Calculated properties

In experiments on PbSe0.5S0.5 (alloy, Fm-3m), the band gap is 0.33 eV (300 K). Within GAM, ordered PbSe0.5S0.5 (P4/mmm, no. 123) (1 + 1 superlattice) is found to have a computed band gap of 0.76 eV.